Simulation summary

With HISS, we obtain for BaCuGa (P-6m2) (on the lattice of BaPdGa) (remark: without LO-TO splitting) a top zone-centre optical mode of 151 1/cm.
With DFT-HSE06, we obtain for orthorhombic Zr₅Ru (Cmmm) (remark: without LO-TO splitting) a top zone-centre optical mode of 204 1/cm.
With MACE-MPA-0 (machine-learned potential), we obtain for orthorhombic YRhAuAg (Pmmm) (remark: without LO-TO splitting) a top zone-centre optical mode of 178 1/cm.
Calculations on orthorhombic Pt₃Ir₂CuAl₆ (Cmmm) with PET-OMat-S (machine-learned potential) (remark: without LO-TO splitting) yield a top zone-centre optical mode of 367 1/cm.
With DFT-r2SCAN, we obtain for orthorhombic Ba₄Ir₃O₁₀ (Cmce) (remark: without LO-TO splitting) a top zone-centre optical mode of 721 1/cm.
With DFT-PBEsol, we obtain for tetragonal Mo₂Ag₂Cu (I4mm) (under uniaxial strain of +2.4% in the [001] direction, other dimensions fixed) (remark: without LO-TO splitting) a top zone-centre optical mode of 211 1/cm.
With rev-vdW-DF2, we obtain for KAu2SbSe4 (I-42m) (remark: without LO-TO splitting) a top zone-centre optical mode of 172 1/cm.
Calculations on tetragonal CaAu₂O₄ (I4₁/a) with DFT-r2SCAN (remark: without LO-TO splitting) yield a top zone-centre optical mode of 625 1/cm.
Calculations on hexagonal Al₃PAs₂ (P6₃mc) (-1% uniaxial deformation along [11̄00]) with DFT-PBEsol (remark: without LO-TO splitting) yield a top zone-centre optical mode of 448 1/cm.
Experiment gives unstrained Ni2SiO4 (spinel, Fd-3m) a highest zone-centre phonon of 849 cm⁻¹ (Raman). Calculations on Ni₂SiO₄ spinel (+1.6% (110) biaxial strain) with DFT-HSE06 (remark: without LO-TO splitting) yield a top zone-centre optical mode of 830 1/cm.
Calculations on orthorhombic Tl₃FBr₂ (Immm) with DFT-PBEsol (remark: without LO-TO splitting) yield a top zone-centre optical mode of 149 1/cm.
With DFT-r2SCAN, we obtain for trigonal Ba₃Al₂HfO₈ (P3̄m1) (remark: has imaginary modes; without LO-TO splitting) a top zone-centre optical mode of 867 1/cm.